crystal  symmetry  case  theory  result  experimental value
As4Se2S3  #15  -3.6% uniaxial strain along [100]  revPBE0  theoretical smallest direct gap 2.107 eV; median energy of the optical transitions 5.491 eV  -
C24F16N2  #14  -  HSE06+D3(BJ)  theoretical smallest direct gap 2.481 eV  -
antifluorite sodium monoxide  -  -  PBE0  theoretical smallest direct gap 4.207 eV  -
cubic trihafnium tetranitride  -  +1.2% uniaxial strain along [111]  HISS  theoretical smallest direct gap 2.444 eV; hole mass (harmonic mean over directions) 0.493 m_e; energy relative to the unstrained cell 1.416 meV/atom; uniaxial stress, positive in tension 3.462 GPa  unstrained Hf3N4 (cubic Th3P4 type, I-43d): band gap 1.8 eV (nearly direct; spectroscopy combined with theory, soft X-ray spectroscopy)
Lu2NbVO8  C2  at 1.5 GPa  PBEsol  theoretical smallest direct gap 2.572 eV  -
K6Au4BrCl  #139  -  BEEF-vdW  theoretical smallest direct gap 0.935 eV  -
C6H6GaIO2  #2  -  vdW-DF2  theoretical smallest direct gap 3.208 eV  -
B4P2AsSb  #25  at 15 GPa  r2SCAN  theoretical smallest direct gap 0.883 eV  -
r-boron nitride  #160  +2% uniaxial strain along [11-20], other dimensions held  DD-RSH-CAM  theoretical smallest direct gap 7.202 eV  BN (hexagonal (layered), P63/mmc): smallest direct gap 6.42 eV (film, 300 K, photocurrent excitation spectroscopy)
C4H5N3O5  #2  at 1 GPa  r2SCAN+D3(BJ)  theoretical smallest direct gap 2.798 eV  -
Sn3H12GaN  #160  -  DD-r2SCANH  theoretical smallest direct gap 6.494 eV  -
LiCdSeCl  #160  -  PBEsol  theoretical smallest direct gap 1.494 eV  -
Zr2SSeTe2  R3m  -  r2SCAN+rVV10  theoretical smallest direct gap 0.947 eV  -
francium tin iodide (Fr2SnI4)  #139  -  HSE06  theoretical smallest direct gap 1.445 eV  -
rubidium thallium indium chloride (RbTlIn2Cl4)  #10  +2.4% biaxial strain in the (010) plane  HSE06  theoretical smallest direct gap 2.913 eV  -
InGa2AlSb2As2  Cm  -3% uniaxial strain along [001], other dimensions held  SCAN  theoretical smallest direct gap 0.369 eV  -
calcium scandium oxide (CaSc2O4)  #63  -  HSE06  theoretical smallest direct gap 4.689 eV  -
BeCd2Te3  Cmc21  on the lattice of BeHg2Te3  HSE06  theoretical smallest direct gap 2.241 eV  -
CsRbCaBrI3  #44  -  HSE06  theoretical smallest direct gap 4.903 eV  -
Ga2AlAs3  I-4m2  -  HSE03  theoretical smallest direct gap 1.599 eV  -
strontium tin fluoride (SrSnF6)  #225  (0 0 1) slab, 4.4 Å film  HSE06  theoretical smallest direct gap 7.716 eV  -
zinc telluride (ZnTe)  -  -  evGW0@r2SCAN  theoretical smallest direct gap 2.548 eV  band gap 2.3 eV (bulk)
elemental sulfur (S)  #154  +4.5% biaxial strain in the (11-20) plane  B3LYP  theoretical smallest direct gap 3.287 eV  -
alpha-cristobalite silicon(IV) oxide  -  -  r2SCAN  theoretical smallest direct gap 6.341 eV  SiO2 (P42/mnm): optical gap 8.75 eV (single crystal, 290 K, optical absorption threshold)
lithium titanium rhodium germanide (LiTiRhGe)  #216  on the lattice of LiHfRhGe  HSE06  theoretical smallest direct gap 2.168 eV; hole mass (harmonic mean over directions) 0.776 m_e  -
francium lutetium silver bromide (Fr2LuAgBr6)  #225  -0.75% uniaxial strain along [110]  HSE06  theoretical smallest direct gap 4.627 eV  -
LaLu3Te4F4  #44  -  HSE06  theoretical smallest direct gap 1.606 eV  -
rubidium sodium mercury arsenide (Rb2Na2HgAs2)  #166  -  r2SCAN  theoretical smallest direct gap 0.927 eV  -
indium gallium aluminum nitride (In3GaAl2N6)  #156  -2.4% biaxial strain in the (0001) plane  optPBE-vdW  theoretical smallest direct gap 0.271 eV  -
rubidium strontium zinc sulfide (Rb2SrZn2S4)  #12  on the lattice of Cs2SrZn2S4  LDA  theoretical smallest direct gap 1.891 eV  -
HgZnSSe  #160  +1.5% biaxial strain in the (0001) plane  PBE0  theoretical smallest direct gap 1.461 eV  -
Mg7Se5Te2  #160  +2% uniaxial strain along [11-20]  HSE06  theoretical smallest direct gap 2.377 eV  -